Simulation summary

Experimentally, CdS (P63mc) at ambient pressure has a band gap of 2.42 eV (bulk). WC predicts that rock-salt cadmium sulfide (Fm-3m) (at 5 GPa) (remark: doubtful: the gap is so narrow that the bands may be crossed or inverted) has a calculated direct band gap of 2.164 eV.
HISS+SOC predicts that tetragonal CuHg₂GaSe₄ (I-4) (+1.5% [110]/[001] shear strain) has a calculated direct band gap of 0.839 eV, a strain-induced change in total energy of 0.649 meV atom⁻¹ and a shear stress of 0.558 GPa.
hybrid DFT (HSE06) predicts that PdHgS2 (P3m1) (on the lattice of PtHgS2) (remark: doubtful: it relaxed to a cell whose proportions differ from the given one's by over 8%) has a calculated direct band gap of 0.950 eV.
hybrid DFT (HSE06) gives orthorhombic SrGeO₂ (Pmmn) a calculated direct band gap of 2.899 eV.
HSE12s gives H6O2ICl (R3m) (-2% biaxial strain in the (0001) plane) a calculated direct band gap of 5.606 eV.
revPBE0 predicts that tetragonal aluminum niobate (I4₁md) (lattice parameters set to GaNbO₄ values) has a calculated direct band gap of 4.403 eV.
In experiments on bulk BiGaTeO6 (P312), the band gap is 3.49 eV (298 K, UV-vis diffuse reflectance). WC gives trigonal BiGaTeO₆(11-20) surface (P312) (10.4 Å thin film) a calculated direct band gap of 2.316 eV.
GW (G0W0@r2SCAN) predicts that rhombohedral Cs₃K₂AgSb₂ (R-3m) (ε_biax = -3.6% in the (10-10) plane) has a calculated direct band gap of 2.361 eV.
hybrid DFT (HSE06) gives tetragonal MgHgZn₂Te₄ (P-4m2) (lattice parameters set to CdHgZn₂Te₄ values) a calculated direct band gap of 1.547 eV.
HSEsol gives orthorhombic MnAlSn (Pnma) a calculated direct band gap of 1.924 eV.
rVV10 gives a 2D sheet of silicon disulfide (bilayer, parallel stacking, S above subsurface S) a calculated direct band gap of 1.893 eV.
Measurements on unstrained BaO (NaCl type, Fm-3m) find a smallest direct gap of 3.98 eV (single crystal, 2 K, direct gap at X point). B3PW91 predicts that NiAs-type barium oxide (ε_biax = +1% in the (10-10) plane) has a calculated direct band gap of 4.230 eV.
hybrid DFT (HSE06) gives Ta4Ru2NiPdSn4 (I-4) a calculated direct band gap of 1.226 eV.
r2SCAN+D4 predicts that trigonal RbAg₃Te₂ (P-3m1) (ε_biax = -0.8% in the (0001) plane) has a calculated direct band gap of 2.167 eV.
hybrid DFT (HSE06) predicts that rhombohedral Ag₂CdGeCl₆ (R3) (lattice parameters set to Ag₂PbGeCl₆ values) has a calculated direct band gap of 3.868 eV.
DFT (LDA) gives RbAg2AuS2 (C2/m) (-0.8% biaxial strain in the (010) plane) a calculated direct band gap of 1.892 eV.
When unstrained As2O3 (monoclinic, P21/c) is measured, the band gap is 4.0 eV. GLLB-SC predicts that rhombohedral arsenic trioxide (R3m) (-1% axial strain in the [1-100] direction) has a calculated direct band gap of 5.405 eV.
DD-RSH-CAM predicts that Ga2SiS (I-42d) has a calculated direct band gap of 2.240 eV.
hybrid DFT (HSE06) gives triclinic Zn₂Ge₂P₂SbAs (P1) (+2.4% (001) biaxial strain, out-of-plane dimension fixed) a calculated direct band gap of 0.926 eV, a strain-induced change in total energy of 12.21 meV atom⁻¹ and a half-trace of the in-plane stress tensor (compression negative) of 3.397 GPa.
GW (G0W0@PBEsol) gives monoclinic ordered ZrS₁.₅Se₀.₅ (C2/m) a calculated direct band gap of 1.479 eV.
DFT-PBEsol predicts that LaYMo2N6 (Amm2) (-2.25% biaxial strain in the (010) plane, other dimensions held) has a calculated direct band gap of 0.790 eV.
optB86b-vdW+U gives tetragonal Cd₄S₂SeTe (I-42m) a calculated direct band gap of 0.551 eV.
evGW0@r2SCAN predicts that trigonal GaAs₅Se₆Te₃ (P3m1) (ε_biax = +1.5% in the (0001) plane) has a calculated direct band gap of 0.609 eV.
r2SCAN+D3(BJ) predicts that orthorhombic GaAl₄PAs₄(100) surface (Imm2) (8.0 Å thin film) has a calculated direct band gap of 1.586 eV.
When unstrained WO3 (P21/c) is measured, the smallest direct gap is 3.5 eV (direct optical gap, photoelectrochemical). GW (G0W0@PBEsol) gives hexagonal WO3 (P6/mmm) (+1.12% shear strain between [1-100] and [0001]) a calculated direct band gap of 2.152 eV.
Measurements on bulk AgGaP2Se6 (α, orthorhombic, Pbca) find a band gap of 2.6 eV. HSE06+D3 predicts that a 2D sheet of trigonal AgGaP₂Se₆ (P-31c) (2-layer-thick film) has a calculated direct band gap of 1.809 eV.
evGW0@r2SCAN gives orthorhombic magnesium aluminate (Cmcm) (-0.5% axial strain in the [001] direction) a calculated direct band gap of 8.694 eV.
hybrid DFT (HSE06) gives Hf2ZrTiO8 (Cmm2) (+2.4% biaxial strain in the (001) plane, other dimensions held) a calculated direct band gap of 4.226 eV, a strain-induced change in total energy of 19.09 meV atom⁻¹ and a half-trace of the in-plane stress tensor (compression negative) of 9.905 GPa.
Experiment gives MgBi2O6 (P42/mnm) an optical gap of 1.8 eV (diffuse reflectance). DFT-PBEsol gives monoclinic MgBi₂O₆ (C2/m) a calculated direct band gap of 0.317 eV.
TM predicts that monoclinic C₆H₁₄N₂ (P2₁/c) (+2.25% (001) biaxial strain, out-of-plane dimension fixed) has a calculated direct band gap of 4.458 eV.
rMGGAC gives tetragonal ordered InAs₀.₈Sb₀.₂ (I-4) a calculated direct band gap of 1.064 eV.
hybrid DFT (HSE06) gives tetragonal CuZn₂AlSe₄ (I-42m) a calculated direct band gap of 2.248 eV.